zircon-type LuVO$_{4}$ (I4$_{1}$/amd, #141); r²SCANh; theoretical direct band gap: 4.25 eV [lab value: band gap 3.76 eV (optical absorption)]
ZnGeAsP (I212121); r²SCANh; theoretical direct band gap: 1.76 eV; theoretical band gap in the presence of spin-orbit coupling: 1.65 eV; D$_{calc}$: 4.80 g/cm³; decomposition energy ΔE$_{d}$ (compound minus competing phases): 7 meV/atom
orthorhombic ZnIn$_{2}$SnN$_{4}$ (Pmn2$_{1}$, #31); r2SCAN meta-GGA; theoretical direct band gap: 0.27 eV
Rb(NH3)2Cl (Ibam); HSE06 hybrid DFT; theoretical direct band gap: 6.31 eV; theoretical band gap in the presence of spin-orbit coupling: 6.09 eV
tetragonal InRuSbO$_{6}$ (P4$_{2}$nm, #102); HSE06 hybrid DFT; theoretical direct band gap: 2.41 eV
orthorhombic Sr$_{4}$FeRuO$_{8}$ (Cmmm, #65); HSE06 hybrid DFT; theoretical direct band gap: 2.07 eV
C15H20O4S (P-1); HSE06 hybrid DFT; theoretical direct band gap: 4.81 eV; theoretical band gap in the presence of spin-orbit coupling: 4.73 eV
monoclinic AlW$_{2}$MoO$_{8}$ (P2/c, #13); HSE06 hybrid DFT; theoretical direct band gap: 1.57 eV
orthorhombic Sr$_{11}$InP$_{9}$ (Iba2, #45); HSE06 hybrid DFT; theoretical direct band gap: 2.03 eV; theoretical band gap in the presence of spin-orbit coupling: 2.02 eV
RbBaSiO3(OH) (P21); HSE06 hybrid DFT; theoretical direct band gap: 5.56 eV; theoretical band gap in the presence of spin-orbit coupling: 5.57 eV
monoclinic Ba$_{4}$As$_{2}$O (P2$_{1}$/m, #11); HSE06 hybrid DFT; theoretical direct band gap: 1.25 eV; theoretical band gap in the presence of spin-orbit coupling: 1.17 eV
K3PuO4 (Cmmm); r2SCAN meta-GGA; theoretical direct band gap: 1.28 eV; theoretical band gap in the presence of spin-orbit coupling: 1.23 eV
monoclinic C$_{18}$H$_{12}$Br$_{2}$S$_{4}$ (P2$_{1}$/c, #14); HSE06 hybrid DFT; theoretical direct band gap: 2.48 eV; theoretical band gap in the presence of spin-orbit coupling: 2.24 eV
rhombohedral Sr$_{2}$Hf$_{7}$O$_{16}$ (R$\bar{3}$, #148); HSE06 hybrid DFT; theoretical direct band gap: 6.34 eV
trigonal NaBaAgH$_{4}$ (P3m1, #156); HSE06 hybrid DFT; theoretical direct band gap: 3.65 eV; theoretical band gap in the presence of spin-orbit coupling: 3.27 eV
Li2GaGeO3N (Pmn21); HSE06 hybrid DFT; theoretical direct band gap: 3.45 eV; D$_{calc}$: 4.22 g/cm³; decomposition energy ΔE$_{d}$ (compound minus competing phases): 102 meV/atom